At the HSE06 level, rutile SnO2 (P42/mnm) (+3% biaxial strain in the (100) plane, other dimensions held) (remark: doubtful: two programs disagree under PBEsol) shows a hole conductivity effective mass (directional harmonic mean) of 1.471 m_0 and a strain energy of 32.29 meV/atom.

According to OFR2, tetragonal Cr₂HfIn (P4/mmm, tetragonal) (remark: not the ground state) has a highest spin magnetic moment among all atomic sites of 2.499 μB.

At the r²SCAN level, Pb4Ti3TeO13 (R3m) shows an electron density-of-states effective mass of 0.35 m_0, an effective density of states for electrons at T = 300 K of 5.1e+18 cm^-3, an energy separation to the next conduction band of 1.23 eV, a hole mass of 1.6 m_0, an effective hole mass for density of states calculations of 4.6 m_0 and an effective density of states at the valence band edge at 300 K of 2.5e+20 cm^-3.

According to r²SCAN, rhombohedral MoO₆Sr₃ (R3̄, rhombohedral) (at 600 K) has a frequency ω at which the normalized cumulative κL of 100 nm grains reaches 50% of 54 cm-1 and a frequency ω at which the normalized cumulative κL of 100 nm grains reaches 90% of 156 cm-1.

According to r²SCAN, cubic GaO₆OsSr₂ (Fm3̄m, cubic) has a volume of 12.0 Å³/atom.

At the r2SCAN+U level, trigonal Ba₂Co₂F₁₁ (P3₂, trigonal) shows a calculated min. direct gap of 2.17 eV.

At the optB88-vdW level, a (110) film of AlPt (about 9 Å thick, with Ga for the outermost Al) shows a calculated band-gap energy of 0.00 eV.

As measured, MoO4Pb (I41/a) at ambient pressure has a thermal conductivity of 1.5 W/(m K) (same along a and c), a thermal conductivity of 1.5 W/(m K) (295 K, quoted from Pinnow et al.) and a thermal conductivity of 1.5 W/(m K) (along c). According to PBEsol, wulfenite (MoO₄Pb) (at 12 GPa) has a lowest q = 0 optical phonon frequency ν_opt (minus sign if imaginary) of 51.85 cm-1, a lattice thermal conductivity at 300 K, averaged over x, y and z of 1.848 W/(m·K), a κL perpendicular to c at 300 K of 1.918 W/(m·K), a κL,c(300 K) of 1.708 W/(m·K) and a κl,avg (300 K, no isotope scattering) of 1.851 W/(m·K).